First-principles data

Q: What does r2SCAN give for Ni2Se3 in R-3 (-1% isotropic strain within the (0001) plane)?
A: The average volume per atom is 17.2 Å^3/atom.

Task: estimate the r2SCANh result for CaTaNbO6 in P3.
Answer: average volume per atom 13.2 Å^3/atom

Q: What does r2SCAN give for Rb4AgPu3O12 in Im-3m?
A: The average volume per atom is 16.1 Å^3/atom.

Q: What does r2SCAN+rVV10 give for Ag6TeS2 in C2/m?
A: The average volume per atom is 24.2 Å^3/atom.

Q: What does r2SCAN give for ordered Ni3Zn0.5Cd0.5 in P-6m2?
A: The average volume per atom is 11.9 Å^3/atom.

Q: What does PBEsol give for MgIn2Se2Te2 in C2?
A: The average volume per atom is 31.3 Å^3/atom.

Q: What does HSE06 give for TiMoSi in Fmmm?
A: The average volume per atom is 14.6 Å^3/atom.

Q: What does r2SCAN give for Ba2(O2)2·H2O in Fmm2?
A: The average volume per atom is 14.7 Å^3/atom.

Task: estimate the r2SCAN result for ordered RbTe0.75Se0.25 in Pm (-1.5% isotropic strain within the (001) plane).
Answer: average volume per atom 38.1 Å^3/atom

Task: estimate the r2SCAN result for GdYO2F2 in C2/m.
Answer: average volume per atom 13.5 Å^3/atom

Task: estimate the r2SCAN result for MgRh3 in I4/mmm.
Answer: average volume per atom 14.2 Å^3/atom

Q: What does MACE-MPA-0+D3(BJ) (machine-learned potential) give for K2CuAuCl2Br4 in I4/mmm?
A: The average volume per atom is 29.0 Å^3/atom.

Q: What does r2SCAN give for TiVCo4 in F-43m?
A: The average volume per atom is 12.2 Å^3/atom.

Q: What does MACE-MPA-0 (machine-learned potential) give for NiSn in P6/mmm?
A: The average volume per atom is 17.4 Å^3/atom.
In the lab, NiSn (P63/mmc) shows a volume of 18.18 Å³/atom (diffraction).

Task: estimate the r2SCAN result for YRhIrSi2 in I-4m2.
Answer: average volume per atom 16.3 Å^3/atom

Task: estimate the r2SCAN+rVV10 result for LaScC2 in P-1.
Answer: average volume per atom 17.1 Å^3/atom

Task: estimate the CAM-B3LYP result for InAl3Sb3As in P3m1.
Answer: average volume per atom 28.8 Å^3/atom

Q: What does PET-OMat-S (machine-learned potential) give for CdZn3Se2Te2 in R3m?
A: The average volume per atom is 28.1 Å^3/atom.

Task: estimate the MACE-MPA-0 (machine-learned potential) result for Cu4In2Al2S6TeSe in P1 (at 0.5 GPa).
Answer: average volume per atom 21.6 Å^3/atom

Q: What does r2SCAN give for Pt2SnGeSe2 in P21 (-3% isotropic strain within the (001) plane)?
A: The average volume per atom is 19.0 Å^3/atom.

Task: estimate the r2SCAN result for Ag2SnSTe2 in Cmc21.
Answer: average volume per atom 30.2 Å^3/atom

Q: What does HSEsol give for B3 aluminium antimonide?
A: The average volume per atom is 28.8 Å^3/atom.
Experimentally, it has a volume of 28.86 Å³/atom (diffraction).

Task: estimate the PBEsol result for In5P2As3 in I-4m2 (+0.8% biaxial strain in the (110) plane).
Answer: average volume per atom 27.3 Å^3/atom

Q: What does r2SCAN+rVV10 give for RhVS4 in P21/m?
A: The average volume per atom is 16.8 Å^3/atom.